First-principles data

r2SCAN+rVV10 predicts that P4132 Nb3Al2C(110) on F-43m BN(110) has a shortest interatomic distance across the interface of 1.88 Å and an interface dipole (ID) of -0.99 eV.
r2SCAN meta-GGA predicts that Pd9Sn2Sb (P4/mmm, tetragonal) has a closest Pd–Sn contact distance of 2.82 Å, a shortest Pd–Pd distance of 2.83 Å and a closest Pd–Sb contact distance of 2.83 Å.
r2SCAN meta-GGA gives LaMg2Zn2In2 (R-3m, rhombohedral) a magnitude of C_Q(Mg) of 3.27 MHz, a highest NQR transition frequency for Mg of 0.981 MHz, a principal component of the electric field gradient at the zinc site of 6.77 ×10²¹ V/m², an asymmetry parameter η of the Zn EFG tensor of 0.00, a magnitude of C_Q(Zn) of 20.0 MHz and a highest NQR transition frequency for Zn of 5.99 MHz.
HISS predicts that MgLa2Y(100) surface (I-4m2, tetragonal) (t_film = 7.4 Å) has a N(E) within ~0.2 eV of E_F of 1.019 states/eV per atom.
r2SCANh gives Ba2Cu3AgO4 (C2/m, monoclinic) a calculated minimum vertical band gap of 2.642 eV.
MACE-MPA-0 (machine-learned potential) predicts that Hf6Bi2P (P-62m) (remark: without LO-TO splitting) has a highest-frequency Γ mode without LO–TO splitting of 385 cm⁻¹.
HLE16 predicts that Ca2Al2S5 (P-3m1, trigonal) (lattice parameters set to Ca2Al2Se5 values) has an average electron effective mass of 0.40 m_e.
r2SCAN meta-GGA predicts that La2Pd4Ga5 (Fmmm, orthorhombic) has a volume of 19 Å3/atom.
HSE06 hybrid DFT gives N on the O site in P4ON6 (Pnnm, orthorhombic) an acceptor level (0/-) above E_v of 1.33 eV and an acceptor level (0/-) below E_c of 4.69 eV.
r2SCAN+rVV10 predicts that Bi4HgS7 (Cm, monoclinic) has an average electron effective mass of 0.28 m_e.
r2SCAN meta-GGA predicts that Sc12Cu6Ag (Im-3) has an E_f of -0.2 eV per atom.
rev-vdW-DF2 gives HgTe (F-43m) a volume of 37 Å3/atom. Experiment gives it a volume of 34.01 Å³/atom (diffraction).
GGA-PBEsol gives Hg7S2Se3Te2 (R3m, rhombohedral) (lattice parameters set to Cd7S2Se3Te2 values) a lowest optical-branch frequency at the BZ center (negative for an imaginary mode) of 11.62 cm⁻¹.
r2SCAN+rVV10 predicts that Li2ScNpTe4 (P2/m, monoclinic) has an occupied Te 5s band centre relative to the VBM of -11.16 eV, a Te 5p electron count per atom (filled states) of 4.7 and an occupied Te 5p band centre relative to the VBM of -2.79 eV.
DD-r2SCANH with spin-orbit coupling predicts that Mg2AsN3 (Cmc21) has a calculated band gap E_g of 5.0 eV.
r2SCAN meta-GGA predicts that alpha-WP2 (uniaxial strain ε = +1.5% along [100]) has a lowest optical-branch frequency at the BZ center (negative for an imaginary mode) of 135.1 cm⁻¹.
r2SCAN+rVV10 predicts that Ag2GeF8 (C2/m, monoclinic) has a magnetic moment per atom of 0.0 Bohr magnetons per atom.
GGA-PBEsol predicts that SrCaPtAl (R3m, rhombohedral) has a lowest optical-branch frequency at the BZ center (negative for an imaginary mode) of 78.07 cm⁻¹.
BEEF-vdW predicts that RhPdZnAl(110) surface (P4mm, tetragonal) (t_film = 6.4 Å) has a vacuum work function of 4.9 eV.
r2SCAN meta-GGA predicts that Ba2Ag2ZnO2Se2 (I4/mmm) (remark: has imaginary modes; without LO-TO splitting) has a highest-frequency Γ mode without LO–TO splitting of 377 cm⁻¹.
r2SCAN meta-GGA gives AcCmN2 (R-3m, rhombohedral) a volume of 18 Å3/atom.
r2SCAN meta-GGA gives BaSc2O(BO3)2 (R32, rhombohedral) a bulk modulus B of 73 GPa.
r2SCAN meta-GGA gives Cu2InGaS4 (I-42m, tetragonal) a median optical transition energy E_med of 5.177 eV.
r2SCAN + spin-orbit coupling gives electron transport in ThGa2 (P6/mmm, hexagonal) (remark: The undoped crystal's own electrons and holes change the coefficient by 10 μV/K or more up to 10²¹ per cm³ at 300 K, up to 10²¹ at 600 K and up to 10²¹ at 900 K, and the second set's often at heavier doping and lower temperature too. Those values hang on the overlap, and on giving electrons and holes the same relaxation time. r2SCAN can close a real gap) a S at carrier concentration 1e+18 cm⁻³ and T = 900 K of -57 uV/K, a S at carrier concentration 1e+19 cm⁻³ and T = 900 K of -57 uV/K, a S at carrier concentration 1e+20 cm⁻³ and T = 900 K of -59 uV/K and a S at carrier concentration 1e+21 cm⁻³ and T = 900 K of -65 uV/K.
r2SCAN meta-GGA gives VRh (Cmmm, orthorhombic) a shortest V–V distance of 2.36 Å and a closest V–Rh contact distance of 2.63 Å.
r2SCAN with HSE06 band edges predicts that an Ag monovacancy in AgHg2AlS4 (I-42m, tetragonal) (remark: further charges may be stable) has a transition level (+/-) above E_v of 0.35 eV and a transition level (+/-) below E_c of 1.22 eV.
HSE06 hybrid DFT predicts that Ag2AlGaO4 (P2/m) has a calculated minimum vertical band gap of 2.457 eV.
r2SCAN meta-GGA predicts that BaRh2O6 (P-31m, trigonal) has an E_f of -1.3 eV per atom.
r2SCAN meta-GGA gives SrPd2GeSb (P4/nmm, tetragonal) a closest Pd–Ge contact distance of 2.54 Å, a closest Pd–Sb contact distance of 2.67 Å and a closest Sr–Ge contact distance of 3.40 Å.
r2SCAN+U predicts that Mg2Cr2O7 (C2/m, monoclinic) has a Pugh ratio (K/G) of 2.28, a longitudinal sound velocity of 7.67 km s⁻¹, a shear-wave speed c_s of 4.04 km s⁻¹, an average sound speed v_avg of 4.51 km s⁻¹, a Debye temperature of 592 K and a κ_L,min of 1.7 W m⁻¹ K⁻¹.
r2SCAN meta-GGA predicts that Y4Ni2Si3Ge (Cm, monoclinic) has a calculated band gap E_g of 0.0 eV.
rev-vdW-DF2 predicts that TaPtS2Te2 (P2/m, monoclinic) has a theoretical density of 8.324 g/cm³, a mean nearest-neighbour distance of 2.554 Å, a cell length a of 6.110 Å, a cell length b of 3.472 Å, a lattice constant c of 6.802 Å and a ∠(a, c) of the conventional cell of 106.0 °.